First-principles data

formula	symmetry	system	lab value	theory	remark	result
scandium carbodiimide	R-3c, #167	-	-	r²SCAN	-	enthalpy of formation -0.86 eV atom⁻¹
Bi2Sr2O2Te3	C2/m, #12	-	-	r2SCAN with spin–orbit coupling	The undoped crystal's own electrons and holes change the coefficient by 10 μV/K or more up to 10¹⁹ per cm³ at 900 K, and the second set's often at heavier doping and lower temperature too. Those values hang on the gap, and on giving electrons and holes the same relaxation time. r2SCAN usually makes a gap too narrow. HSE06 gives these bands a gap of 0.84 eV	conductivity-to-relaxation-time ratio (undoped, most conductive direction, 600 K) 0.015 ×10¹⁸ per Ω m s; conductivity-to-relaxation-time ratio (undoped, most conductive direction, 900 K) 0.30 ×10¹⁸ per Ω m s; undoped electrical conductivity normalised by relaxation time τ (second principal axis, 600 K) 0.012 ×10¹⁸ per Ω m s; undoped electrical conductivity normalised by relaxation time τ (second principal axis, 900 K) 0.25 ×10¹⁸ per Ω m s; intrinsic conductivity per relaxation time σ/τ at 600 K along the least conductive axis 0.0019 ×10¹⁸ per Ω m s
Au5Ag4Pd	P-1, #2	-	-	r²SCAN	-	first-neighbor distance r(Au–Au) 2.85 Å; first-neighbor distance r(Ag–Ag) 2.86 Å; distance between the nearest silver and gold atoms 2.87 Å; distance between the nearest palladium and gold atoms 2.87 Å
ScZrIrPt	F-43m	-	-	r²SCAN	metallic, and in good metals electrons carry most of the heat	K/μ 5.42; longitudinal wave speed c_L 4.21 km s⁻¹; transverse sound velocity 1.62 km s⁻¹; average sound velocity 1.84 km s⁻¹; T_Debye 209 K; κ_ph,min 0.61 W m⁻¹ K⁻¹
LiTiSi2O6	C2/c	-	-	r2SCAN+U	-	ΔE_hull 0.0 meV atom⁻¹; density 3.21 g cm⁻³
Nb2AgSe4	P3m1, #156	-	-	r2SCAN+rVV10	-	compression modulus 57 GPa
Ga2RhMg	Cmcm, #63	-	-	r²SCAN	-	bulk resistivity times mean free path along the axis where the product is largest 22.4 ×10⁻¹⁶ Ω m²
Ni3Sc deposited on a-Al2O3	-	-	-	r²SCAN	a learned potential made the glass; this method failed a lab check: effective work function on HfO₂	effective work function (EWF) 3.867 eV
Ga2Pd6Sr3	Im-3m, #229	-	-	r²SCAN	metallic, and in good metals electrons carry most of the heat	K/μ 2.27; longitudinal wave speed c_L 4.07 km s⁻¹; transverse sound velocity 2.15 km s⁻¹; average sound velocity 2.40 km s⁻¹; T_Debye 259 K; κ_ph,min 0.61 W m⁻¹ K⁻¹
(0 1 0)-oriented NiPdCo4 surface	Amm2, #38	6.4 Å film	-	HSE06	-	E_vac − E_F 4.22 eV
BeZnHg3Te5	Pm	-1% biaxial strain in the (001) plane	-	GW (G0W0@r2SCAN)	-	calculated VBM–CBM gap 0.74 eV
Zr3Ir4	R-3	-	-	r²SCAN	-	G-modulus 25 GPa; modulus of elasticity in tension 72 GPa
Co3Ag3Mo2	Amm2, #38	-1.5% uniaxial strain along [010]	-	GGA-PBEsol	-	lattice parameter a 4.322 Å; unit-cell parameter b 5.264 Å; unit-cell edge length c 9.805 Å; density 10.31 g cm⁻³; average nearest-neighbor distance ⟨d_NN⟩ 2.459 Å; minimum first-shell distance around Mo 2.283 Å
Co2ZrSiB	I4mm, #107	-	-	r²SCAN	-	spectral width of the hyperbolic regime 0.00 eV; mean imaginary dielectric constant ε₂ due to interband transitions at wavelengths of 800 to 2500 nm 31
Ni2La2Ge2C	C2/m, #12	-	-	r²SCAN	-	G-modulus 36.3 GPa; modulus of elasticity in tension 94.9 GPa; Poisson ratio 0.31; density 7.02 g cm⁻³; modulus of hydrostatic compression 73.1 GPa; universal anisotropy index A^U 2.2
Cs5S2F	C2/c, #15	-	-	r2SCAN+rVV10	-	44 component of the elastic stiffness tensor in Voigt notation 9.5 GPa; 55 component of the elastic stiffness tensor in Voigt notation 8.7 GPa; 66 component of the elastic stiffness tensor in Voigt notation 7.6 GPa; 15 component of the elastic stiffness tensor in Voigt notation 1.2 GPa; 25 component of the elastic stiffness tensor in Voigt notation -0.7 GPa; 35 component of the elastic stiffness tensor in Voigt notation 1.6 GPa
GaZn3Ag4	P4/mmm, #123	-	-	r²SCAN	-	PDOS(E_F) of silver 4d orbitals per eV per atom of Ag 0.035; PDOS(E_F) of zinc 3d orbitals per eV per atom of Zn 0.004; PDOS(E_F) of gallium 4s orbitals per eV per atom of Ga 0.11; PDOS(E_F) of gallium 4p orbitals per eV per atom of Ga 0.32
Fd-3m HfMo2(100) on I41/a SrZnF4(001)	-	-	-	r2SCAN+rVV10	-	shortest interatomic distance across the interface 2.15 Å; interface dipole 0.86 eV
Sn2CuPd6	P4_2/mnm, #136	-	-	r²SCAN	-	mean net atomic charge of Pd from Bader analysis -0.32 e; mean net atomic charge of Cu from Bader analysis 0.24 e; mean net atomic charge of Sn from Bader analysis 0.83 e
C16H14BaO8	C2/c, #15	-	-	r2SCAN+rVV10	-	46 component of the elastic stiffness tensor in Voigt notation -0.6 GPa
CeAuSb2	P4/nmm	-	-	r2SCAN+rVV10	-	average volume per atom 25.1 Å³/atom
olivine-type Mg2GeS4	-	electrons	-	r2SCAN with spin–orbit coupling	-	peak τ-scaled power factor σS²/τ at 300 K 7.2 ×10¹⁰ W/(m K² s); peak τ-scaled power factor σS²/τ at 600 K 18 ×10¹⁰ W/(m K² s); peak τ-scaled power factor σS²/τ at 900 K 26 ×10¹⁰ W/(m K² s)
(1 1 1)-oriented TaCoSr2O6 surface	Fm-3m, #225	outermost layer a half layer of Co, subsurface SrO3	-	r2SCAN+U	-	surface energy σ 1.84 J/m²
L12 AlZr3	-	-	-	B3LYP	-	elastic stiffness coefficient c33 156 GPa; elastic stiffness coefficient c44 66.3 GPa; elastic stiffness coefficient c66 66.3 GPa
(1 1 0)-oriented barium titanate surface	C222_1, #20	outermost layer BaO (out of Ba2Ti2O2), subsurface 2 O, BaTi2O (out of Ba2Ti2O2) and 4 O, from the bulk band edges	BaTiO3 (phase not stated): surface electron affinity 3.82 eV (conduction band minimum relative to vacuum)	r²SCAN	-	conduction band minimum below the vacuum level 1.86 eV
Ca3In2(SeO3)6	R-3c	-	-	r²SCAN	-	electron effective mass m* 1.40 m₀
Rb2LiInBr2Cl4	P-1	-	-	HSE06+BSE	-	E_b^exc of the direct-exciton ground state 1.386 eV; lowest bright exciton energy 3.291 eV; refractive index n at 589 nm with electron-hole interaction 1.857
Sc5Au4In	P4/mmm	-	-	r²SCAN	-	interband imaginary permittivity ε″ at 3 eV 9.2; interband imaginary permittivity ε″ at 5 eV 8.8
InHgBr	F-43m, #216	on the lattice of HgInI	-	MS2	-	calculated smallest valence-to-conduction band gap at the same k-point 2.367 eV
SnTl4S3	P4/ncc, #130	-	-	HSE06	-	calculated E_g (direct) 0.88 eV; calculated band gap in the presence of spin-orbit coupling 0.67 eV; calculated minimum direct band gap with spin-orbit coupling 0.75 eV
C5H4CuN2O4	P21/c	-	-	r2SCAN+rVV10	-	enthalpy of formation -0.53 eV atom⁻¹
GaMg2SbO6	R3, #146	-	-	a hybrid's calculation of manganese's light (HSE06 ΔSCF on r2SCAN+U's structure, scaled to measurement)	-	emission energy E_em of Mn²⁺ 1.78 eV